1. RbBa2P5O15 (Pc): PBE0 cell parameter a 8.758 angstrom, length of lattice vector b 7.388 angstrom, length of lattice vector c 14.045 angstrom, unit cell parameter beta 128.54 degrees
2. Ba3Sb2 (tribarium diantimonide) (P-3m1): r2SCAN+rVV10 shear modulus of elasticity 13.6 GPa, Young's modulus 35.3 GPa, Poisson coefficient 0.30, density ρ 4.95 g/cm3, B 28.6 GPa, universal anisotropy 0.37
3. MgB2 (magnesium diboride) (I4_1/amd): r2SCAN heat of formation 0.0 eV/atom [observed: MgB2 (P6/mmm): formation enthalpy = -51.5 kJ/mol (calorimetry)]
4. K2PrCl5 (Pnma): r2SCAN+rVV10 shifted to the HSE06 gap (remark: 4f levels left out) energy at which direct absorption first reaches 1 per micrometre 6.25 eV, calculated excess of the optical onset over the energy gap 0.19 eV, energy at which direct absorption first reaches 10 per micrometre 6.34 eV, direct-transition absorption coefficient α(589 nm) 0.00 per μm, ideal solar cell efficiency η (thickness L = 0.5 μm, direct absorption) 0.0 %
5. HfNbCu2Sn4 (P4mm): r2SCAN (remark: metallic, and in good metals electrons carry most of the heat) K/μ 2.16, vl 4.39 km s⁻¹, transverse sound velocity 2.35 km s⁻¹, mean acoustic wave velocity 2.62 km s⁻¹, θ_Debye 292 K, theoretical minimum κL 0.71 W/mK
6. InGaBSb3 (Cm): PBEsol (remark: without LO-TO splitting) top zone-centre optical mode 535 cm^-1
7. Sc2ZnIn (P4/mmm): r2SCAN interband ε2 at 3 eV 14, interband ε2 at 5 eV 8.9
8. α-V3S (110) covered by A15 Cr3Si (100): r2SCAN+rVV10 work of separation (WoS) 4.20 J m-2, shortest film–substrate distance 2.19 angstrom, contact potential difference Φ(Cr3Si) − Φ(V3S) 0.53 eV
9. Ni9ZnSb2 (P4/mmm): SevenNet-0 (machine-learned potential) c44 64.15 GPa, νH 0.370, aggregate compressional wave velocity VP 5.224 km s⁻¹, transverse acoustic velocity vT in polycrystalline form 2.373 km s⁻¹, Debye temperature from elastic wave velocities 344.4 K
10. InGaSn2 (P4/mmm), Zn substituting for In, 1 in 8: HSE06 (remark: doubtful: the cells may differ in a second way, such as a distortion that only some of them made, so their differences needn't come from the stated change) substitution energy 0.9 eV
11. TlAsS2O8 (R-3): HSE06 calculated smallest direct band-gap energy Eg,dir 5.25 eV, calculated Eg^SOC 5.09 eV, calculated minimum direct band gap with spin-orbit coupling 5.09 eV
12. La3CuSnS7 (P6_3): r2SCAN square root of the per-axis mean-square displacement (MSD) of La at 298 K 0.093 angstrom, square root of the per-axis mean-square displacement (MSD) of Cu at 298 K 0.120 angstrom, square root of the per-axis mean-square displacement (MSD) of Sn at 298 K 0.094 angstrom, square root of the per-axis mean-square displacement (MSD) of S at 298 K 0.098 angstrom
13. BaZr(BO3)2 (R-3): r2SCAN+rVV10 average volume per atom 13 A^3/atom [observed: BaZr(BO3)2 (R3c): volume = 13.07 Å³/atom (diffraction)]
14. LiNiSi (Pnma): r2SCAN intermediate principal plasma energy normalized to the largest 0.81, solar absorption efficiency of a flat surface 41 %, visible light transmission (VLT) at 10 nm film thickness 27 %, LSPR quality factor −ε′/ε″ (λ = 532 nm) 0.36, reflectance (532 nm) 57 %, reflectance contrast between polarisations at 532 nm 7 points
15. Mg5ScPd3Zn3 (Imm2): vdW-DF-cx (remark: doubtful: it includes the strain energy of another functional's geometry) heat of formation -0.4 eV/atom
16. Mg30NiMnO32 (P4/mmm): r2SCAN+U heat of formation -3.0 eV/atom
17. BaLa2ZnS5 (I4/mcm): r2SCAN square root of the per-axis mean-square displacement (MSD) of Ba at 0 K 0.043 angstrom, square root of the per-axis mean-square displacement (MSD) of La at 0 K 0.036 angstrom, square root of the per-axis mean-square displacement (MSD) of Zn at 0 K 0.045 angstrom, square root of the per-axis mean-square displacement (MSD) of S at 0 K 0.056 angstrom
18. α-dysprosium(III) sulfide, at 600 K: r2SCAN median mean free path of heat-carrying phonons 9.6 nm, median phonon group velocity (heat-carrying modes) 2.2 km s⁻¹, median phonon lifetime (heat-carrying modes) 3.9 ps
19. Hf8N5 (P-4m2): r2SCAN DOS(EF) (with SOC) 0.44 per eV per atom, SOC-corrected cohesive energy 7.02 eV/atom
20. Ga2Te5 (digallium pentatelluride) (I4/m), N substituting for Te, site 8h at 0.19 0.33 0, in the growth that favours it most: r2SCAN+rVV10 with HSE06 band edges formation energy ΔEf with the Fermi level at the center of the bandgap 2.61 eV
21. SrZr4N6 (Cmcm): r2SCAN E_hull 0.0 meV per atom, atomization energy per atom 6.60 eV/atom, density ρ 6.03 g/cm3
22. Nd2NiO4 (P42/ncm): r2SCAN+U (remark: 4f levels left out) E_hull 26 meV per atom, density ρ 7.41 g/cm3, non-4f contribution to the total magnetic moment 0.00 μB per formula unit
23. AgCuReCl6 (P2_1): optB86b-vdW largest atomic magnetic moment 1.57 Bohr magnetons, Js 0.00 T, ferromagnetic stabilization energy relative to the lowest competing magnetic order -29 meV per magnetic atom
24. TlAc3O6 (Cmc2_1): r2SCAN dNN(Tl–O) 2.11 angstrom, dNN(Ac–O) 2.46 angstrom
25. Ba3Au2Zn2As4 (P-3m1): MACE-MPA-0 (machine-learned potential) minimum optical phonon frequency ω_min at the Γ point (imaginary modes negative) 32.04 cm^-1
26. Cd(H2PO4)2·2H2O (P21/c): r2SCAN+rVV10 electron affinity (EA) of a single layer 1.78 eV, single-layer thickness (outermost atoms, center to center) 5.24 angstrom, interlayer d-spacing of the bulk 4.31 angstrom, closest interlayer contact distance 1.63 angstrom
27. KZn13 (Fm-3c): r2SCAN CIE L* 87, CIELAB a* (+ red, − green) 1, b* coordinate in CIELAB colour space 0.00, CIE 1976 a,b chroma 1
28. HgTe (P3221), -2% biaxial strain in the (11-20) plane: PBEsol minimum optical phonon frequency ω_min at the Γ point (imaginary modes negative) 23.87 cm^-1
29. ZrNb3Ta2Au4 (Amm2): r2SCAN mean interatomic distance between zirconium and its 14 nearest neighbouring atoms 3.072 angstrom
30. YMg2Bi2 (P-3m1): r2SCAN+rVV10 DOS at the Fermi level 0.44 per eV per atom
31. WN2 (tungsten dinitride) (Fd-3m), Li interstitial, in equilibrium with the phases into which the crystal would decompose: r2SCAN with HSE06 band edges formation energy ΔEf with the Fermi level at the center of the bandgap -0.62 eV
32. Nb3AuZn (P213): r2SCAN plasma frequency 1.98 eV, RMS Fermi velocity 1.84 ×10⁵ m/s, electrical resistivity times electron MFP 25.0 ×10⁻¹⁶ Ω m²